Simulation summary

crystal, space group, system, functional, remark, result, experimental value
Y2Mo4O15, P21/c, on the r2SCAN structure, mBJ, -, calculated least direct gap 4.01 eV, -
ordered NaBr0.5Cl0.5O3, P21, -, HSE, -, calculated least direct gap 6.54 eV; calculated band gap with spin-orbit coupling 6.46 eV, -
LiBa4Ga5Se12, P-421c, -, SCAN, -, calculated least direct gap 2.32 eV, -
Cs4Ge(P2Se6)2, Pca21, -, DFT-LDA, -, calculated least direct gap 1.19 eV, -
NiF3, R-3, -, r2SCAN+U, -, calculated least direct gap 1.59 eV, -
Ni2PdPtO6, R3, -, r2SCAN+U, -, calculated least direct gap 1.65 eV, -
ordered Na1.5Li0.5ThTe3, C2/m, -, HSE, -, calculated least direct gap 2.18 eV; calculated band gap with spin-orbit coupling 1.95 eV; calculated least direct gap with spin-orbit coupling 2.10 eV, -
NaBa2AlO4, P213, -, HSE, -, calculated least direct gap 4.35 eV, -
C13H16N2O2, Cc, -, HSE, -, calculated least direct gap 4.02 eV; calculated band gap with spin-orbit coupling 4.02 eV, -
Ag4HgGe2S7, Cc, -, r²SCAN, -, calculated least direct gap 1.00 eV; calculated band gap with spin-orbit coupling 0.91 eV, -
C3H10Cl2N2Pd, Pbcm, -, r2SCAN+rVV10, -, calculated least direct gap 1.82 eV, -
orthorhombic ZnSb, Pbca, -, HSE, -, calculated least direct gap 0.68 eV; calculated band gap with spin-orbit coupling 0.44 eV; calculated least direct gap with spin-orbit coupling 0.57 eV, "band gap 0.56 eV (orthorhombic, 0 K)"
CsRbCdSn, P21/m, -, HSE, -, calculated least direct gap 0.62 eV; calculated band gap with spin-orbit coupling 0.59 eV; calculated least direct gap with spin-orbit coupling 0.62 eV, -
Zn5Al2S8, I-4m2, -, GW (G0W0 from r2SCAN), -, calculated least direct gap 4.09 eV; quasiparticle weight at valence top 0.78; quasiparticle weight at conduction bottom 0.81; calculated band gap with spin-orbit coupling 4.07 eV; calculated least direct gap with spin-orbit coupling 4.07 eV, -
InSn2I5, I4/mcm, -, HSE, -, calculated least direct gap 1.99 eV; calculated band gap with spin-orbit coupling 1.71 eV; calculated least direct gap with spin-orbit coupling 1.86 eV, -
PdAlPaO6, P312, -, HSE, -, calculated least direct gap 3.36 eV; calculated band gap with spin-orbit coupling 3.35 eV; calculated least direct gap with spin-orbit coupling 3.35 eV, -
FeP3O9, P-1, -, HSE, -, calculated least direct gap 3.47 eV, -
chalcopyrite CdGeAs2, -, on the r2SCAN+rVV10 structure, evGW0, -, calculated least direct gap 0.47 eV, band gap 0.53 eV (0 K)
BaAu2SiS4, I222, -, HSE, -, calculated least direct gap 2.11 eV; calculated band gap with spin-orbit coupling 1.63 eV; calculated least direct gap with spin-orbit coupling 2.05 eV, -
Ca7NbSi2N9, P21/m, -, HSE, -, calculated least direct gap 3.16 eV; calculated band gap with spin-orbit coupling 3.16 eV, -
Cu2GeSb2S6, I-42m, -, HSE, -, calculated least direct gap 1.95 eV; calculated band gap with spin-orbit coupling 1.65 eV, -
Fe(NH3)2PO4, P21/c, -, r2SCAN+U, -, calculated least direct gap 2.92 eV, -
TlCdVO4, P21/m, -, HSE, -, calculated least direct gap 4.30 eV; calculated band gap with spin-orbit coupling 3.94 eV; calculated least direct gap with spin-orbit coupling 4.27 eV, -
Sr2(CN2)Cl2, C2/m, -, HSE, -, calculated least direct gap 5.92 eV; calculated band gap with spin-orbit coupling 5.46 eV, -
SrZrN2, R-3m, -, HSE, -, calculated least direct gap 1.72 eV; calculated band gap with spin-orbit coupling 1.13 eV; density 5.95 g/cm³; energy above competing phases 11 meV/atom, -
TlTbP2Se6, P21, -, HSE, 4f levels left out, calculated least direct gap 2.34 eV; calculated band gap with spin-orbit coupling 2.04 eV; calculated least direct gap with spin-orbit coupling 2.32 eV, -
ordered Ba0.5Ca0.5Se, P4/nmm, -, HSE, -, calculated least direct gap 2.69 eV; calculated band gap with spin-orbit coupling 2.55 eV; calculated least direct gap with spin-orbit coupling 2.55 eV, -
Rb2BaPa2O7, I4/mmm, -, r²SCAN, -, calculated least direct gap 3.48 eV; calculated band gap with spin-orbit coupling 3.03 eV, -
Ba3Sb2(PO4)4, C2/c, -, r²SCAN, -, calculated least direct gap 4.63 eV; calculated band gap with spin-orbit coupling 4.53 eV, -
La3BiO7, Cmcm, -, r2SCANh, -, calculated least direct gap 2.98 eV; calculated band gap with spin-orbit coupling 2.74 eV; density 7.01 g/cm³; energy above competing phases -59 meV/atom, -
FeV3Sb2(PO4)6, P1, -, HSE, -, calculated least direct gap 2.37 eV; calculated band gap with spin-orbit coupling 2.36 eV, -
InPS4, C2/m, -, HSE, -, calculated least direct gap 2.54 eV; calculated band gap with spin-orbit coupling 2.32 eV, InPS4 (I-4): band gap 3.44 eV